Simulation summary

hexagonal NiAg3 in P-6m2 was studied in EAM (force field), where its C44 equals 27.99 GPa, its Poisson's ratio from the Hill-averaged bulk and shear moduli equals 0.357, its aggregate compressional wave velocity V_P equals 3.949 km s⁻¹, its aggregate shear-wave velocity V_S equals 1.862 km s⁻¹ and its θ_D from elastic constants equals 248.1 K.
tetragonal TiTaNb2C4 in I-4m2 was studied in PET-OMAD-S (machine-learned potential), where its C44 equals 118.9 GPa, its Poisson's ratio from the Hill-averaged bulk and shear moduli equals 0.262, its aggregate compressional wave velocity V_P equals 7.326 km s⁻¹, its aggregate shear-wave velocity V_S equals 4.158 km s⁻¹ and its θ_D from elastic constants equals 624.0 K.
Within PET-OMAD-S (machine-learned potential), tetragonal CaRu2Ge2 in I4/mmm is found to have a C44 of 48.92 GPa, a Poisson's ratio from the Hill-averaged bulk and shear moduli of 0.296, an aggregate compressional wave velocity V_P of 4.934 km s⁻¹, an aggregate shear-wave velocity V_S of 2.654 km s⁻¹ and a θ_D from elastic constants of 338.6 K.
Within GGA-PBEsol, cubic Li2AuSn in F-43m is found to have a C44 of 53.35 GPa and a Poisson's ratio from the Hill-averaged bulk and shear moduli of 0.310.
tetragonal CdAlInSe4 in I-4 was studied in PET-OMAD-S (machine-learned potential), where its C44 equals 24.21 GPa, its maximum phonon frequency at Γ (simulation cell) equals 361.1 cm⁻¹, its energy relative to the composition-weighted average of CdAl2Se4 and CdIn2Se4 in their I-4 forms equals -0.828 meV atom⁻¹, its Poisson's ratio from the Hill-averaged bulk and shear moduli equals 0.269, its aggregate compressional wave velocity V_P equals 3.296 km s⁻¹ and its aggregate shear-wave velocity V_S equals 1.854 km s⁻¹.
As measured, AuIn2 (CaF2 type, Fm-3m) at ambient pressure has a Debye temperature of 187 K (calorimetric, extrapolated to 0 K). AuIn2 in Fm-3m (at 2 GPa) was studied in GGA-PBEsol, where its C44 equals 27.13 GPa, its Poisson's ratio from the Hill-averaged bulk and shear moduli equals 0.369, its aggregate compressional wave velocity V_P equals 3.310 km s⁻¹, its aggregate shear-wave velocity V_S equals 1.508 km s⁻¹ and its θ_D from elastic constants equals 179.1 K.
Within vdW-DF-cx, tetragonal HfSiC2 in P-4m2 is found to have a C44 of 22.57 GPa, a Poisson's ratio from the Hill-averaged bulk and shear moduli of 0.391, an aggregate compressional wave velocity V_P of 5.608 km s⁻¹, an aggregate shear-wave velocity V_S of 2.371 km s⁻¹ and a θ_D from elastic constants of 338.3 K.
In the lab, Sn (I41/amd) shows a Poisson's ratio of 0.36, a longitudinal speed of sound of 3320 m/s (298 K, rolled) and a transverse speed of sound of 1.67 km/s (298 K). In the lab, Sn (bct, I41/amd) shows a Vickers hardness of 5 kgf/mm² (annealed). In the lab, Sn (white) shows a Debye temperature of 200 K (low temperature limit). hexagonal diamond Sn in P63/mmc was studied in PET-OMAD-S (machine-learned potential), where its C44 equals 15.16 GPa, its Poisson's ratio from the Hill-averaged bulk and shear moduli equals 0.320, its hardness (Vickers, empirical estimate) equals 2.517 GPa, its aggregate compressional wave velocity V_P equals 3.330 km s⁻¹, its aggregate shear-wave velocity V_S equals 1.715 km s⁻¹ and its θ_D from elastic constants equals 175.2 K.
Heusler LuNi2Sn in Fm-3m was studied in GGA-PBEsol, where its C44 equals 53.97 GPa, its Poisson's ratio from the Hill-averaged bulk and shear moduli equals 0.341, its aggregate compressional wave velocity V_P equals 4.267 km s⁻¹, its aggregate shear-wave velocity V_S equals 2.094 km s⁻¹ and its θ_D from elastic constants equals 279.6 K.
InGa2N3 in P3m1 was studied in PET-OMAD-S (machine-learned potential), where its C44 equals 61.86 GPa, its Poisson's ratio from the Hill-averaged bulk and shear moduli equals 0.295, its hardness (Vickers, empirical estimate) equals 11.29 GPa, its aggregate compressional wave velocity V_P equals 6.318 km s⁻¹, its aggregate shear-wave velocity V_S equals 3.407 km s⁻¹ and its θ_D from elastic constants equals 484.9 K.
half-Heusler TiNiSi was studied in LDA, where its C44 equals 113.6 GPa, its Poisson's ratio from the Hill-averaged bulk and shear moduli equals 0.258, its aggregate compressional wave velocity V_P equals 7.680 km s⁻¹, its aggregate shear-wave velocity V_S equals 4.385 km s⁻¹ and its θ_D from elastic constants equals 607.4 K.
trigonal InAlAsSb in P3m1 was studied in PET-OMAD-S (machine-learned potential), where its C44 equals 21.79 GPa, its Poisson's ratio from the Hill-averaged bulk and shear moduli equals 0.292, its hardness (Vickers, empirical estimate) equals 3.769 GPa, its aggregate compressional wave velocity V_P equals 4.157 km s⁻¹, its aggregate shear-wave velocity V_S equals 2.254 km s⁻¹ and its θ_D from elastic constants equals 244.8 K.